[r2SCAN+rVV10] Ca3GeBr8 in R-3m, no. 166: effective mass of holes in the a–b plane = 1.5 m0, c-axis hole mass m_h,c = 2.9 m0
[HSE06] Cu2SiSe1.125S1.875 in Cc, no. 9, disordered solid solution: theoretical VBM–CBM gap = 1.99 eV
[r2SCAN] PbTa2O6 in P4/mmm, no. 123, +0.75% uniaxial strain parallel to [001]: strain energy = 0.765 meV/atom, uniaxial stress (tension positive) = 2.318 GPa
[r2SCAN + SOC] Pb2MgWO6 in Fm-3m, electrons: 300 K Seebeck coefficient when doped to 1e+18 carriers per cubic centimeter = -589 uV/K, 300 K Seebeck coefficient when doped to 1e+19 carriers per cubic centimeter = -392 uV/K, 300 K Seebeck coefficient when doped to 1e+20 carriers per cubic centimeter = -209 uV/K, 300 K Seebeck coefficient when doped to 1e+21 carriers per cubic centimeter = -90 uV/K
[LAK] antifluorite Na2Te: average volume per atom = 32.1 Å^3/atom [lab value: volume 32.60 Å³/atom (diffraction)]
[r2SCAN+rVV10] MoO(P2O7) in C2/m, no. 12, at a temperature of 300 K: third- to second-order force ratio F_3/F_2 in percent at classical thermal displacements = 13, percentage share of four-phonon interactions in the scattering of heat-conducting phonons = 20, 100 × κ_C/(κ_P + κ_C) = 8
[r2SCAN+rVV10] MgGa2S4 in R-3m, no. 166, at a temperature of 300 K: ω at 50% κ_ph accumulation (100 nm grains) = 92 cm^-1, ω at 90% κ_ph accumulation (100 nm grains) = 147 cm^-1
[r2SCAN] V2Ir3Ga in P4/mmm, no. 123: average Bader charge of V = 1.26 e, average Bader charge of Ir = -1.09 e, average Bader charge of Ga = 0.75 e
[r2SCAN+U] CsV4Se8O24Cl in I4, no. 79: m_e* = 4.90 m0
[r2SCAN+rVV10] Mo0.25W0.75Te2/PtTeSe van der Waals heterostructure: binding energy per unit area = 16.87 meV Å⁻², interfacial distance = 3.577 Å, interface dipole (ID) = -0.339 eV
[a hydrogen-like model (on r2SCAN+rVV10's band mass)] Ag3InGa2Se6 in I-4, no. 82, Cl substitutional on Se (remark: a hydrogen-like estimate): position of the defect's donor level below E_CBM = 0.01 eV, min(E_T − E_V, E_C − E_T) for the deepest defect level = 0.01 eV
[r2SCAN] CaAu11Ga in C2/m, no. 12: imaginary part of the dielectric constant due to interband transitions at 0.5 eV = 116, imaginary part of the dielectric constant due to interband transitions at 0.75 eV = 60, imaginary part of the dielectric constant due to interband transitions at 1 eV = 40, imaginary part of the dielectric constant due to interband transitions at 1.25 eV = 29, imaginary part of the dielectric constant due to interband transitions at 1.5 eV = 18, imaginary part of the dielectric constant due to interband transitions at 2 eV = 11
[r2SCAN] YIrGe2 in Immm, no. 71: position of the reflectivity dip = 670 nm, R at the reflectance dip = 41 %
[r2SCAN] Cu2ZnSiTeS3 in Cm, no. 8: elastic stiffness constant C46 = -1.7 GPa
[r2SCAN with HSE06 band edges] CuMg2InS4 in I-42m, no. 121, Zn substitutional on Cu, in the growth limit that most favours this defect (remark: further charges may be stable): formation energy (E_F = E_g/2) = -0.01 eV
[r2SCAN] Pt2Ag2Au3 in C2/m, no. 12: intraband plasma frequency = 5.42 eV, root-mean-square Fermi velocity = 7.32 ×10⁵ m/s, product of electrical resistivity ρ and carrier mean free path λ = 13.1 ×10⁻¹⁶ Ω m², smallest principal plasma frequency = 5.12 eV, Drude plasma energy (maximum over directions) = 5.65 eV, ρλ along the most favorable axis = 11.9 ×10⁻¹⁶ Ω m²
[r2SCAN] CaZn2Ga in Amm2: worst-axis ρ_0λ = 25.2 ×10⁻¹⁶ Ω m²
[r2SCAN] Y2MnZnC in P4/mmm: ΔH_f = -0.40 eV/atom
[GW (G0W0 from HSE06)] Cd2MgSe2Te in Imm2, no. 44: theoretical VBM–CBM gap = 2.17 eV
[MACE-MPA-0 (machine-learned potential)] Lu2Mn3NiSn4 in C222, on the lattice of Lu2Mn3NiGe4: minimum optical phonon frequency ω_min at the Γ point (imaginary modes negative) = -76.92 cm^-1
[r2SCAN] VGa2Al8 in C2/m, no. 12: V 3d partial density of states at the Fermi level per eV per V atom = 1.01, Ga 4s partial density of states at the Fermi level per eV per Ga atom = 0.12, Ga 4p partial density of states at the Fermi level per eV per Ga atom = 0.23, Al 3p partial density of states at the Fermi level per eV per Al atom = 0.19
[PBEsol] BaNi3 in R-3m, no. 166, +2% uniaxial strain parallel to [0001]: density of states N(E) averaged over approximately E_F ± 0.2 eV = 0.950 states/eV per atom, mean Fermi velocity ⟨v_F⟩ = 2.706 10⁵ m/s, strain energy = 2.897 meV/atom, uniaxial stress (tension positive) = 2.449 GPa
[HSE06+D3] SbOCl2 in Cm, no. 8: average volume per atom = 22.3 Å^3/atom
[r2SCAN] Lu2Ti0.7Sn1.3O7 in Fd-3m, no. 227, disordered solid solution: average volume per atom = 12.1 Å^3/atom